First-principles data

NbCoGa [P6_3/mmc, #194] by r2SCAN → states at the Fermi level 0.58 per eV per atom
ScSnMoO6 [P4_2nm, #102] by r²SCAN+U → rms displacement along one axis at 298 K (Sc) 0.067 Å, rms displacement along one axis at 298 K (Sn) 0.057 Å, rms displacement along one axis at 298 K (Mo) 0.055 Å, rms displacement along one axis at 298 K (O) 0.074 Å
non-crystalline Sn0.35In0.26Ga0.24Si0.15O1.75 by r²SCAN+rVV10 (remark: a learned potential made the glass; this method failed its lab check; its conductivities tend to be low) → Allen-Feldman thermal conductivity (600 K) 0.822 W/(m K)
3R-La2Ni7 by r2SCAN → volume 15 Å³/atom; vs observed: La2Ni7 (P63/mmc): volume 15.12 Å³/atom (diffraction)
film of Ga on AlSb (001) by r²SCAN with HSE06 band edges (remark: this method failed a lab check: a barrier's change between two contacts on one III–V crystal; this method failed a lab check: a barrier's change between two nitrides or other such compounds on Si or Ge) → electron barrier 1.13 eV, hole barrier 0.44 eV
Fe2GeS4 [Pnma], at 600 K by r2SCAN → lattice thermal conductivity 1.3 W/(m K), isotopically pure lattice thermal conductivity 1.3 W/(m K), lattice thermal conductivity in 100 nm grains 1.1 W/(m K), lattice thermal diffusivity 0.59 mm²/s, isochoric heat capacity 2.16 MJ/(m³ K), heat capacity weighted anharmonic linewidth percent of frequency 6.3
MgS [R3m], at 300 K by r2SCAN → lattice thermal conductivity within one 100 nm grain (a) 18 W/(m K), lattice thermal conductivity within one 100 nm grain (b) 18 W/(m K), lattice thermal conductivity within one 100 nm grain (c) 13 W/(m K)
V2TaWGe8 [P-1] by r2SCAN → calculated band gap 0.0 eV
NpNbO4 [C2/c] by r²SCAN shifted to the HSE06 gap → refractive index at long wavelengths 2.50, electronic permittivity 6.26, refractive index at 589 nm 2.70, birefringence at long wavelengths 0.256, birefringence at 589 nm 0.735, onset of direct absorption at 1 per μm 1.76 eV
Sr4NiPtCu2P4 [Imm2, #44] by SevenNet-0 (machine-learned potential) → energy of formation -0.9 eV/atom
BaPt4Bi12 [Im-3, #204] by r²SCAN+rVV10 → permittivity at 633 nm (ε1) -6.1, permittivity at 633 nm (ε2) 24
double perovskite Ba2YIrO6 by r2SCAN → mean Bader charge (Ba) 1.58 e, mean Bader charge (Y) 2.17 e, mean Bader charge (Ir) 2.06 e, mean Bader charge (O) -1.23 e
LiBeSb [P63mc], holes by r²SCAN + spin-orbit coupling (remark: The undoped crystal's own electrons and holes change the coefficient by 10 μV/K or more up to 10¹⁸ per cm³ at 900 K, and the second set's often at heavier doping and lower temperature too. Those values hang on the gap, and on giving electrons and holes the same relaxation time. r2SCAN usually makes a gap too narrow. HSE06 gives these bands a gap of 1.12 eV) → Seebeck coefficient at 300 K (doping 1e+18 per cm³) 345 μV/K, Seebeck coefficient at 300 K (doping 1e+19 per cm³) 175 μV/K, Seebeck coefficient at 300 K (doping 1e+20 per cm³) 71 μV/K
C2H3As [Cmc2_1, #36] by HSE06+D3 → calculated smallest direct gap 4.075 eV
ScCrTaO6 [P4_2nm, #102] by r²SCAN+U shifted to the HSE06 gap → refractive index at long wavelengths 2.46, electronic permittivity 6.04, refractive index at 589 nm 2.92, birefringence at long wavelengths 0.077, birefringence at 589 nm 0.295, onset of direct absorption at 1 per μm 1.73 eV
non-crystalline AlSiOxNy (Al:Si = 76:24, O:N = 63:37) by r²SCAN+rVV10 (remark: a learned potential made the glass) → density 3.062 g/cm³, Young's modulus 183.270 GPa, mean coordination of the cations 4.283, mean bond length 1.809 Å, formation energy -2.403 eV/atom